| Crystal | Space group | System | measured | Method | Remark | Result |
|---|---|---|---|---|---|---|
| CSi | P-4m2 | ε_biax = +0.5% in the (001) plane | - | LDA | - | density of states within about 0.2 eV of the Fermi energy 0.255 states/eV per atom; strain energy Es 0.476 meV per atom; mean biaxial stress (tension positive) 1.545 GPa |
| BaCrF7Zn | P21/c | - | - | r2SCAN+U | - | μ_0M_s 0.27 T |
| CoFNa2O4P | Pbcn | - | - | HSE06 | - | maximum absolute site-projected moment within Co spheres 2.64 Bohr magnetons |
| HfMg3Pd12 | P4/mmm | - | - | r²SCAN | - | ρλ product along the least favorable axis 19.5 ×10⁻¹⁶ Ω m² |
| Pt5AgZn6 | Cmmm | (010) surface, 18.0 Å film | - | PBEsol | - | density of states within about 0.2 eV of the Fermi energy 0.296 states/eV per atom |
| Br6CeLa | Amm2 | - | - | r2SCAN+rVV10 | - | theoretical E_gap 1.05 eV |
| In2N5Sc2Y | Cm | ε_biax = +4.5% in the (001) plane | - | r²SCAN | - | lowest ω_opt(Γ) (< 0 if imaginary) 79.67 cm-1; mean high-frequency relative permittivity 8.564; n∞ (orientational average) 2.926 |
| InIrMgZr | F-43m | calculated at 600 K | - | r²SCAN | - | ω at 50% κph accumulation (100 nm grains) 65 cm-1; ω at 90% κph accumulation (100 nm grains) 129 cm-1 |
| HgCdTe2 | Cm | - | - | r2SCAN+rVV10 | - | elastic constant C44 11.6 GPa; elastic constant C55 16.3 GPa; elastic constant C66 11.0 GPa; elastic constant C15 6.5 GPa; elastic constant C25 -3.1 GPa; elastic constant C35 -1.0 GPa |
| BaGe2Mg5 | Immm | - | - | r²SCAN | - | volume 24.3 A^3/atom |
| CuPbY | P63mc | - | - | r2SCAN + SOC | The undoped crystal's own electrons and holes change the coefficient by 10 μV/K or more up to 10²⁰ per cm³ at 300 K, up to 10²⁰ at 600 K and up to 10²¹ at 900 K, and the second set's often at heavier doping and lower temperature too. Those values, of which some even have their sign reversed, hang on the overlap, and on giving electrons and holes the same relaxation time. r2SCAN can close a real gap. HSE06 gives these bands no gap | thermopower of the undoped material at 300 K assuming DOS-proportional scattering 7 μV/K; thermopower of the undoped material at 600 K assuming DOS-proportional scattering 21 μV/K; thermopower of the undoped material at 900 K assuming DOS-proportional scattering 25 μV/K |
| KLi6BiO6 | R-3m | - | - | r²SCAN | - | EFG tensor eigenvalue Vzz for K -0.85 ×10²¹ V/m²; EFG asymmetry parameter η at the K site 0.00; unsigned quadrupole coupling constant (QCC) of K 1.24 MHz; highest zero-field quadrupole resonance frequency of the K nuclei 0.618 MHz; EFG tensor eigenvalue Vzz for Li 0.191 ×10²¹ V/m²; EFG asymmetry parameter η at the Li site 0.19 |
| AlAs3In3Sb | Cm | - | - | r²SCAN | doubtful: the gap is so narrow that the bands may be inverted | hole conductivity effective mass (directional harmonic mean) 0.067 m0 |
| D03 Fe3Ge | - | (100) facet, terminated by 2 Fe, with FeGe beneath | - | r²SCAN | - | E_vac − EF 4.09 eV |
| HfN4ScTi2 | R-3m | - | - | r²SCAN | - | formation energy -1.98 eV atom⁻¹ |
| Fe6Ge6Hf | P6/mmm | - | - | r²SCAN | - | shear elastic modulus 88.4 GPa; tensile modulus 220 GPa; Poisson coefficient 0.25; mass density 8.78 g/cm³; modulus of hydrostatic compression 145 GPa; universal anisotropic index 0.23 |
| Cl3CuRb2 | Pnma | - | - | r2SCAN+rVV10 | - | largest phonon frequency in the Brillouin zone 236 cm-1; highest Γ-point LO phonon wavenumber 236 cm-1; first moment of the normalized phonon density of states 117 cm-1; Debye temperature ΘD based on the mean phonon frequency ⟨ω⟩ 225 K; max. phononic bandgap width 9 cm-1; vibrational zero-point energy 21.8 meV per atom |
| TiN (100) (Fm-3m)/K2HgO2 (001) (I4/mmm) interface | - | - | - | r2SCAN+rVV10 | this method failed a lab check: work of separation | work of interfacial separation 0.347 J/m^2 |
| MgNi4P2 | R-3m | - | - | r²SCAN | - | EFG tensor eigenvalue Vzz for Mg -0.12 ×10²¹ V/m²; EFG asymmetry parameter η at the Mg site 0.00; unsigned quadrupole coupling constant (QCC) of Mg 0.574 MHz; highest zero-field quadrupole resonance frequency of the Mg nuclei 0.172 MHz; EFG tensor eigenvalue Vzz for P 2.73 ×10²¹ V/m²; EFG asymmetry parameter η at the P site 0.00 |
| O1-CoO2 | P-3m1 | - | CoO2 (Cm): volume 10.12 Å³/atom (diffraction) | r2SCAN+U+rVV10 | - | volume 9.8 A^3/atom |
| C5H9N2O8Y | C2221 | - | - | r2SCAN+rVV10 and r2SCAN | - | hole Fröhlich coupling constant 10.8; average LO phonon energy 46 meV |
| HfSiS (001) (P4/nmm)/GaP (100) (F-43m) interface | - | - | - | r2SCAN+rVV10 | this method failed a lab check: work of separation | work of interfacial separation 0.32 J/m^2 |
| BaSrIn2Sn2 | P63/mmc | - | - | r²SCAN | - | interband imaginary permittivity ε″ at 0.5 eV 5.2; interband imaginary permittivity ε″ at 0.75 eV 23; interband imaginary permittivity ε″ at 1 eV 18; interband imaginary permittivity ε″ at 1.25 eV 19; interband imaginary permittivity ε″ at 1.5 eV 19; interband imaginary permittivity ε″ at 2 eV 22 |
| P12Ru4Th | Im-3 | - | - | r2SCAN + SOC | The undoped crystal's own electrons and holes change the coefficient by 10 μV/K or more up to 10¹⁸ per cm³ at 300 K, up to 10¹⁹ at 600 K and up to 10²⁰ at 900 K, and the second set's often at heavier doping and lower temperature too. Those values hang on the gap, and on giving electrons and holes the same relaxation time. r2SCAN usually makes a gap too narrow. HSE06 gives these bands a gap of 0.37 eV | undoped electrical conductivity over relaxation time at 300 K 0.078 ×10¹⁸ per Ω m s; undoped electrical conductivity over relaxation time at 600 K 1.3 ×10¹⁸ per Ω m s; undoped electrical conductivity over relaxation time at 900 K 3.8 ×10¹⁸ per Ω m s |